| Compound | Symmetry | Case | Method | Result | experimental value |
|---|---|---|---|---|---|
| Hf₂S₅Se | Pm | - | HSE06+D3 | theoretical smallest direct band-gap energy E_g,dir 1.60 eV; theoretical band gap including spin-orbit coupling 1.38 eV; D_calc 6.20 g/cm^3; formation energy ΔE_cp relative to the most competing phases 3 meV atom⁻¹ | - |
| Cl₄FHfIn | C2/m | - | HSE | theoretical smallest direct band-gap energy E_g,dir 3.88 eV | - |
| AlKTe₂ | I4̄2d | - | HSE | theoretical smallest direct band-gap energy E_g,dir 2.97 eV | - |
| NbRbS₂ | R3m | - | r²SCAN | theoretical smallest direct band-gap energy E_g,dir 1.29 eV | - |
| CsZrI2F5 | P2/m | - | HSE | theoretical smallest direct band-gap energy E_g,dir 2.55 eV | - |
| CF₄KLuMgN₂ | Pnma | - | HSE | theoretical smallest direct band-gap energy E_g,dir 5.84 eV | - |
| Gd₂O₉Y₄ | C2/m | - | GGA-PBE | theoretical smallest direct band-gap energy E_g,dir 3.41 eV | - |
| O₆PaRa₂Sb | R3̄ | - | HSE | theoretical smallest direct band-gap energy E_g,dir 3.22 eV | - |
| P₂S₆SnSr | P2₁ | - | HSE | theoretical smallest direct band-gap energy E_g,dir 3.20 eV; theoretical band gap including spin-orbit coupling 3.13 eV | - |
| sodium carbonate | C2/m | - | HSE | theoretical smallest direct band-gap energy E_g,dir 6.06 eV | - |
| Ba2PtThO6 | Fm-3m | - | HSE | theoretical smallest direct band-gap energy E_g,dir 4.19 eV; D_calc 8.59 g/cm^3 | - |
| lithium orthotantalate | Pmn2₁ | - | GGA-PBE | theoretical smallest direct band-gap energy E_g,dir 5.42 eV | Li3TaO4 (alloy, Fm-3m): smallest direct gap 4.95 eV (diffuse reflectance) |
| LuNaO₂ | I4₁/amd | - | HSE | theoretical smallest direct band-gap energy E_g,dir 5.83 eV | - |
| cesium tellurite | P321 | - | r2SCAN+rVV10 | theoretical smallest direct band-gap energy E_g,dir 3.98 eV | - |
| Ba₄Mg₂O₁₁Ta₂ | I4/mmm | no spin | r²SCAN | theoretical smallest direct band-gap energy E_g,dir 3.66 eV | - |
| F₆Mg₂Pb | P4/mmm | - | HSE | theoretical smallest direct band-gap energy E_g,dir 6.87 eV; D_calc 4.93 g/cm^3 | - |